Task: estimate the PBE result for La2CuNSe2 [Ibam].
Answer: energy of formation -1.40 eV per atom

Q: What does r2SCAN give for lanthanum silver selenide (LaAgSe2) [P-421m]?
A: The energy of formation is -1.50 eV per atom.

Q: What does r2SCAN give for cubic CsHgCl3 [Pm-3m]?
A: The energy of formation is -1.43 eV per atom.

Q: What does r2SCAN give for Na2W2O7 [Cmc21]?
A: The energy of formation is -2.33 eV per atom.
Measurements on Na2W2O7 (Cmce) find a formation enthalpy of -2401 kJ/mol.

Q: What does PBEsol give for Ag5CuBi2 intermetallic [Pm]?
A: The energy of formation is 0.09 eV per atom.

Q: What does r2SCAN give for CsAlH4 [F-43m]?
A: The energy of formation is -0.27 eV per atom.
When CsAlH4 (phase not stated) is measured, the formation enthalpy is -165 kJ/mol (298 K).

Task: estimate the PBE result for Cd3SnSe4 [P4/mmm].
Answer: energy of formation -0.47 eV per atom

Task: estimate the PET-OMAD-S (machine-learned potential) result for WV2Ru intermetallic [Fm-3m].
Answer: energy of formation -0.21 eV per atom

Q: What does r2SCAN give for Mg2Cu [Fddd]?
A: The energy of formation is -0.10 eV per atom.
In experiments on it, the formation enthalpy is -26.4 kJ/mol (powder, solution calorimetry in liquid tin).

Q: What does r2SCAN+U+rVV10 give for manganese vanadium chloride (Mn2VCl6) [P-31m]?
A: The energy of formation is -1.59 eV per atom.

Q: What does r2SCAN+U give for NaGdTiO4 [Ama2]?
A: The energy of formation is -3.14 eV per atom.

Task: estimate the r2SCAN result for NaLaCu2Sb2 [P-3m1].
Answer: energy of formation -0.66 eV per atom